formula	symmetry	case	method	equilibrium volume at 300 K (SCPH, MLIP) [Å³ per atom]	vibrational entropy at 300 K by SCPH in a learned potential [J/(mol K)]	experiment
CaLaO2I	Cmcm, orthorhombic	temperature: 300	PET-MAD, anharmonic (SCPH), at 300 K, on a structure that the potential relaxed and DFT didn't	23.42	156.0	-
BPO4	I-4, tetragonal	temperature: 300	PET-MAD, anharmonic (SCPH), at 300 K, on a structure that the potential relaxed and DFT didn't	10.71	61.8	volume = 10.38 Å³/atom (diffraction)
hexagonal Pd2As	-	temperature: 300	PET-OMAD, anharmonic (SCPH), at 300 K, on a structure that the potential relaxed and DFT didn't	15.25	118.8	Pd2As (Cmc21): volume = 14.98 Å³/atom (diffraction)
Cs2RbKO4	P-6m2, hexagonal	temperature: 300	PET-OMAD, anharmonic (SCPH), at 300 K (on a structure that the potential relaxed and DFT didn't)	22.47	303.2	-
AgCaBr3	R3c, rhombohedral	temperature: 300	PET-OMAD, anharmonic (SCPH), at 300 K (on a structure that the potential relaxed and DFT didn't)	29.02	238.5	-
CsRbI2	R-3m, rhombohedral	temperature: 300	PET-OMAD, anharmonic (SCPH), at 300 K (on a structure that the potential relaxed and DFT didn't)	54.13	248.4	-
Cs2ThI6	Fm-3m	temperature: 300	PET-OMat, anharmonic (SCPH), at 300 K (on a structure that the potential relaxed and DFT didn't)	56.60	582.3	-
Na3AgSe2	P-4m2, tetragonal	temperature: 300	PET-MAD, anharmonic (SCPH), at 300 K, on a structure that the potential relaxed and DFT didn't	24.99	238.2	-
MgPdO3	R-3, rhombohedral	temperature: 300	PET-OMAD, anharmonic (SCPH), at 300 K, on a structure that the potential relaxed and DFT didn't	10.62	78.0	-
CsAsF6	P3m1, trigonal	temperature: 300	PET-MAD, anharmonic (SCPH), at 300 K, on a structure that the potential relaxed and DFT didn't	21.16	228.8	-
Ta3N4	Pm-3m, cubic	temperature: 300	PET-OMAD, anharmonic (SCPH), at 300 K (on a structure that the potential relaxed and DFT didn't)	11.11	142.1	-
LaZn2Ga2	I4/mmm	temperature: 300	PET-OMat, anharmonic (SCPH), at 300 K, on a structure that the potential relaxed and DFT didn't	20.31	198.0	-
CsAgCl2	I-4m2, tetragonal	temperature: 300	PET-OMAD, anharmonic (SCPH), at 300 K (on a structure that the potential relaxed and DFT didn't)	30.03	193.6	CsAgCl2 (Cmcm): volume = 29.84 Å³/atom (diffraction)